crystal; space group; system; method; result; experiment
3-fold coordinated vacancy in 4.9-nm-thick HfO2 on 3.38-nm-thick SiO2; -; -; HSE06 defect levels and relaxation energies in a Poisson and trap-rate device model; "memory window 4.71 V; log10 of the retention time in s 7.85; log10 of the erase time in s 0.0887"; -
ScTi2N3; P63/mmc; -; r²SCAN; volume 10.1 Å³/atom; -
CaSnO3; Cmcm; -; DD-r²SCANH with spin-orbit coupling; calculated band gap 5.54 eV; CaSnO3 (Pnma): band gap 4.6 eV (powder, diffuse reflectance)
CaMg2SbAs; P3m1; 1 + 1 superlattice; GGA-PBEsol; highest zone-centre vibration of the computed cell 261.9 cm⁻¹; -
ScAlN2; P3m1; -; GGA-PBEsol; formation energy -1.55 eV/atom; -
LiPt2Cu; Pmm2; -; r²SCAN; volume 13.6 Å³/atom; -
CeCoPa2O8; P42/nnm; -; r²SCAN+U; bulk modulus 191 GPa; -
TaNiP2; Pnma; -; r²SCAN; "density 9.18 g/cm³; energy above competing phases 8 meV/atom; cohesive energy 5.59 eV/atom; states at Fermi level 0.26 per eV per atom"; -
Mg2NiRu3Sn2; R3m; -; r²SCAN; "energy above competing phases -1 meV/atom; states at Fermi level 0.35 per eV per atom"; -
ScGa2; P6/mmm; -; r²SCAN; "density 5.83 g/cm³; cohesive energy 3.84 eV/atom; states at Fermi level 0.361 per eV per atom"; -
Li7Ir3Ga2; P-3m1; -; r²SCAN; volume 13.2 Å³/atom; -
CrB-type MnB; -; -; r²SCAN; net magnetic moment 1.04 μB/atom; saturation moment per atom 0.77 μB (10 K, vibrating-sample magnetometry)